When rhombohedral AlBP2 in R3m, rhombohedral (-0.5% biaxial strain in the (11-20) plane) is calculated with DFT (PBEsol), the cell volume per atom is 16 Å3/atom.
We ran DFT-LDA on CuAu-I-type MnPt (remark: not the ground state) and found that its density of states within about 0.2 eV of the Fermi energy is 0.625 states/eV per atom, its average electron speed at the Fermi level is 4.611 10⁵ m/s, its spin polarisation near the Fermi level is -28.34 % and its largest on-site spin moment is 3.711 μB. When it is measured, the ordered moment is 4.3 μB (for Mn, atomically ordered).
We ran r2SCAN meta-GGA on tetragonal IrKAs in P4/nmm, tetragonal and found that its mass density is 5.91 g/cm3, its energy above the convex hull of competing phases is 13 meV atom⁻¹, its E_coh per atom is 4.08 eV atom⁻¹ and its DOS at the Fermi level is 0.51 per eV per atom.
When monoclinic GaSi3P in Cc, monoclinic is calculated with r2SCAN meta-GGA, the ΔH_f is -0.1 eV atom⁻¹.
When MgMnTe2 in Imm2 is calculated with r2SCAN+rVV10, the highest magnetic moment on any atom is 4.43 μB, the spontaneous magnetization is 0.00 T and the energy gain of the FM state over the most stable alternative spin configuration is -75 meV per magnetic atom.
We ran r2SCAN+rVV10, from the optical spectrum on trigonal Zr2In2PbS4 in P-3m1, trigonal and found that its conduction-electron plasma energy is 4.85 eV.
When Rb3BAs2 in C2/c is calculated with DFT (PBE), the magnetic moment is 0.0 μB/atom.
We ran DFT (PBE) on orthorhombic CdNa2H4 in Fddd, orthorhombic (element: H) and found that its average H binding energy is 0.09 eV atom⁻¹, its relative volume increase over the lattice with all hydrogen extracted is 10.7 %, its energy above competing phases after complete H removal is -3 meV atom⁻¹, its magnitude of the volume change on inserting all its H is 10.7 % and its average binding energy E_b of hydrogen is 0.09 eV.
When B2 GaRu (+2% biaxial strain in the (110) plane) is calculated with r2SCAN meta-GGA, the wavenumber of the lowest-lying optical phonon at the Brillouin zone centre (negative if imaginary) is 185.3 cm-1, the electron-phonon coupling parameter is 0.646 and the mean free path of electrons at 300 K is 4.708 nm.
When trigonal ZrSiC2 in P3m1, trigonal (+1.2% uniaxial strain along [11-20]) is calculated with DFT (PBEsol), the G_VRH is 53.26 GPa, the VRH-averaged elastic modulus E is 144.0 GPa, the strain energy is 1.044 meV atom⁻¹, the uniaxial stress (+ tensile, − compressive) is 2.155 GPa and the isotropic Poisson ratio (VRH) is 0.352.
We ran DFT (PBE) on hexagonal PdLi in P-6m2, hexagonal and found that its cell volume per atom is 14 Å3/atom. When PdLi (P-6m2) is measured, the volume is 13.76 Å³/atom (diffraction).
We ran PET-OMAD, quasi-harmonic to first order (on a structure that the potential relaxed and DFT didn't) on monoclinic ordered Hf0.5Ti0.5O2 in P2/c, monoclinic and found that its average linear thermal expansion coefficient at 300 K (machine-learning potential) is 9.5 10⁻⁶/K, its MLIP-predicted mean CLTE, 300 K to 1000 K is 11.1 10⁻⁶/K and its thermodynamic Grüneisen parameter at 300 K computed with a machine-learned interatomic potential is 1.84.
We ran r2SCAN meta-GGA on RbFe(CO3)2 in R-3m and found that its highest magnetic moment on any atom is 3.95 μB, its spontaneous magnetization is 0.00 T and its energy gain of the FM state over the most stable alternative spin configuration is -48 meV per magnetic atom.
We ran HSE06 hybrid DFT on zinc-blende CdTe and found that its calculated energy gap is 1.5 eV. Experimentally, it has a band gap of 1.47 eV (300 K).
We ran HSE06 hybrid DFT on antiperovskite Rb3AuO in Pm-3m and found that its calculated energy gap is 1.0 eV.
We ran r2SCAN meta-GGA on tetragonal Cu2TlS2 in I4/mmm, tetragonal and found that its unscreened plasma frequency ω_p from the r²SCAN functional is 2.89 eV, its r2SCAN square-wire resistivity ρ (w = 8 nm, T = 300 K) is 49.0 micro-ohm cm, its Ziman resistivity ρ_e-ph at T = 77 K (r²SCAN) is 6.55 micro-ohm cm, its temperature coefficient of resistivity (TCR) due to electron-phonon scattering at 300 K, calculated with r2SCAN is 0.37 % per K, its τ_Drude(300 K) is 13.8 fs and its resistivity anisotropy ρ_max/ρ_min (r2SCAN) is 2.92.